Computed values

Compound & Symmetry & System & experiment & Method & Remark & Result \\
\hline
FePt & Pmma, #51 & - & FePt (P4/mmm): formation enthalpy -45.9 kJ/mol; FePt (tetraferroplatinum, tetragonal, P4/mmm): density 15.16 g/cm³ & r²SCAN & - & energy above hull 41 meV/atom; cohesive energy 5.47 eV/atom; states at Fermi level 0.52 per eV per atom; unenhanced Sommerfeld coefficient 2.46 mJ/(mol K²); density 14.88 g/cm³; formation energy with spin-orbit coupling -0.286 eV/atom \\
SSeTi & P2_1/m, #11 & - & - & PBEsol+DMFT & - & electronic heat capacity coefficient γ 0.918 mJ/(mol K²) \\
LuPt2Si2 & P4/nmm, #129 & - & - & r²SCAN & - & energy above hull 0.0 meV/atom; cohesive energy 6.09 eV/atom; states at Fermi level 0.45 per eV per atom; unenhanced Sommerfeld coefficient 5.35 mJ/(mol K²); density 12.33 g/cm³; formation energy with spin-orbit coupling -1.069 eV/atom \\
LaO3 & Cmcm, #63 & - & - & r²SCAN & - & isochoric heat capacity (50 K) 16.4 J/(mol K); isochoric heat capacity (100 K) 40.8 J/(mol K); isochoric heat capacity (200 K) 69.2 J/(mol K); isochoric heat capacity (298 K) 80.8 J/(mol K); isochoric heat capacity (600 K) 93.2 J/(mol K); isochoric heat capacity (1000 K) 97.2 J/(mol K) \\
amorphous Ge11Te71Se18 & - & - & - & r2SCAN+rVV10 & a learned potential made the glass & vibrational entropy at 300 K 5.87 k_B per atom; zero-point energy 19.4 meV/atom \\
zincblende GaSb & F-43m, #216 & at 3 GPa & GaSb (F-43m) at ambient pressure: Grüneisen parameter 0.75 (high-temperature value, thermal expansion), heat capacity 48.5 J/(mol K) (298.15 K), standard entropy 76.1 J/(mol K) (298 K); GaSb (cubic, F-43m) at ambient pressure: linear thermal expansion coefficient 6.1 10⁻⁶/K (single crystal, 300 K) & PET-OMAD-S (machine-learned potential) & - & mean linear thermal expansion coefficient at 300 K 3.146 10⁻⁶/K; mean Grüneisen parameter at 300 K 0.404; heat capacity at constant pressure at 300 K 47.40 J/(mol K); entropy at 298.15 K 77.40 J/(mol K) \\
CaGaSr & Pnma, #62 & - & - & r²SCAN & - & energy above hull 22 meV/atom; cohesive energy 2.59 eV/atom; states at Fermi level 0.67 per eV per atom; unenhanced Sommerfeld coefficient 4.77 mJ/(mol K²); density 3.30 g/cm³ \\
1T-NbTe2 & P-3m1, #164 & +0.75% uniaxial strain along [11-20] & unstrained NbTe2 (C2/m): Sommerfeld coefficient 3 mJ/(mol K²) & PBEsol+DMFT & - & electronic heat capacity coefficient γ 5.604 mJ/(mol K²) \\
FeNbRuZn & I-4m2, #119 & - & - & r²SCAN & - & energy above hull 122 meV/atom; cohesive energy 4.83 eV/atom; states at Fermi level 0.66 per eV per atom; unenhanced Sommerfeld coefficient 6.24 mJ/(mol K²); density 9.22 g/cm³ \\
VN & I4/mmm & on the lattice of MnN & unstrained VN (B1, Fm-3m): Sommerfeld coefficient 8.6 mJ/(mol K²) (low-temperature specific heat) & PBEsol+DMFT & - & electronic heat capacity coefficient γ 6.930 mJ/(mol K²) \\
CaInO8P2 & C2/m, #12 & - & - & r²SCAN & - & energy above hull 102 meV/atom; cohesive energy 5.23 eV/atom; states at Fermi level 0.33 per eV per atom; unenhanced Sommerfeld coefficient 9.4 mJ/(mol K²); density 3.66 g/cm³ \\
Ce5N8Nd3 & R-3m, #166 & - & - & r²SCAN & - & energy above hull 1 meV/atom; states at Fermi level 0.68 per eV per atom; unenhanced Sommerfeld coefficient 25.4 mJ/(mol K²); density 7.79 g/cm³; net moment without the 4f moments of Nd 3.08 μB per formula unit \\
B2U & P6/mmm, #191 & - & heat capacity 55.77 J/(mol K) (298 K) & r2SCAN, quasi-harmonic to first order, at constant pressure, with the electrons' part, if any & - & heat capacity at constant pressure at 300 K by r2SCAN 52.8 J/(mol K) \\
amorphous Si69Al31 oxynitride with 40% N & - & - & - & r2SCAN+rVV10 & a learned potential made the glass & vibrational entropy at 300 K 1.43 k_B per atom; zero-point energy 104 meV/atom \\
FeGe2Nb & P4/nmm, #129 & - & - & r²SCAN & - & energy above hull 0.0 meV/atom; cohesive energy 5.00 eV/atom; states at Fermi level 0.35 per eV per atom; unenhanced Sommerfeld coefficient 3.28 mJ/(mol K²); density 7.98 g/cm³ \\
As2S5 & C2/c & - & - & r2SCAN+rVV10 & - & isochoric heat capacity (50 K) 54.6 J/(mol K); isochoric heat capacity (100 K) 97.3 J/(mol K); isochoric heat capacity (200 K) 140.0 J/(mol K); isochoric heat capacity (298 K) 156.8 J/(mol K); isochoric heat capacity (600 K) 169.4 J/(mol K); isochoric heat capacity (1000 K) 172.9 J/(mol K) \\